Simulation summary

With GGA-PBE, we obtain for cubic Rb2S a cell volume per atom of 40 Å3/atom. In the lab, it shows a volume of 37.31 Å³/atom (diffraction). Calculations on MgIn2Cl4 (I-42d) with GGA-PBE yield a cell volume per atom of 33 Å3/atom. With HSE06 hybrid DFT, we obtain for Pb4GeS5 (P1) a cell volume per atom of 26 Å3/atom. Calculations on PbSc2S4 (Pnma) with r2SCAN meta-GGA yield a cell volume per atom of 22 Å3/atom. Experiment gives PbSc2S4 (Pnma) a volume of 21.40 Å³/atom (diffraction). With r2SCAN+rVV10, we obtain for ThGeTe (P4/nmm) a cell volume per atom of 27 Å3/atom. Calculations on hexagonal Li3Sb (P6_3/mmc) with RPBE yield a cell volume per atom of 21 Å3/atom. In experiments on it, the volume is 19.88 Å³/atom (diffraction). Calculations on NaW2O6 (Cmcm) with r2SCAN+U yield a cell volume per atom of 12 Å3/atom. With GGA-PBE, we obtain for Na3NbSe4 (Pmn2_1) a cell volume per atom of 33 Å3/atom. With r2SCAN meta-GGA, we obtain for Zr2Hg (I4/mmm) a cell volume per atom of 22 Å3/atom. Calculations on SrCu2P4 (I4/mmm) with r2SCAN meta-GGA yield a cell volume per atom of 18 Å3/atom. With AM05, we obtain for purple plague (AuAl2) (Fm-3m) (+2% biaxial strain in the (001) plane) a cell volume per atom of 18 Å3/atom. When unstrained AuAl2 (Fm-3m) is measured, the volume is 18.00 Å³/atom (diffraction). Calculations on ThRh3B2 (P6/mmm) with r2SCAN meta-GGA yield a cell volume per atom of 14 Å3/atom. Calculations on Li4MoO5 (I4) with r2SCAN meta-GGA yield a cell volume per atom of 9 Å3/atom. Experiment gives Li4MoO5 (P-1) a volume of 8.91 Å³/atom (diffraction). With r2SCAN meta-GGA, we obtain for Ba9Sr40Zn26 (P2/m) a cell volume per atom of 42 Å3/atom. With r2SCAN meta-GGA, we obtain for KNa2CuC4 (R-3m) a cell volume per atom of 20 Å3/atom. Calculations on CaTeO3 (P6_3mc) with GGA-PBE yield a cell volume per atom of 20 Å3/atom. Experiment gives CaTeO3 (P-1) a volume of 16.44 Å³/atom (250 K, diffraction). With HSE06 hybrid DFT, we obtain for LaBiAl2O6 (R3) a cell volume per atom of 11 Å3/atom. With r2SCAN meta-GGA, we obtain for Li6CaMg2O6 (R-3) a cell volume per atom of 9 Å3/atom. With r2SCAN meta-GGA, we obtain for WV2 (Fd-3m) a cell volume per atom of 14 Å3/atom. With PET-OMAD-S (machine-learned potential), we obtain for Ag2Cu3NiSi2 (R3m) (pressurized to 3 GPa) a cell volume per atom of 13 Å3/atom. Calculations on Ac2HfO5 (Pnma) with r2SCAN meta-GGA yield a cell volume per atom of 14 Å3/atom. Calculations on MgMoN2 (P6_3/mmc) (pressurized to 4 GPa) with GGA-PBEsol yield a cell volume per atom of 9 Å3/atom. Experimentally, MgMoN2 (P63/mmc) at ambient pressure has a volume of 9.68 Å³/atom (298 K, diffraction). Calculations on La2LuCl9 (Cmcm) with HSE06 hybrid DFT yield a cell volume per atom of 29 Å3/atom. Calculations on GaAlF4 (F-43m) with GGA-PBE yield a cell volume per atom of 38 Å3/atom.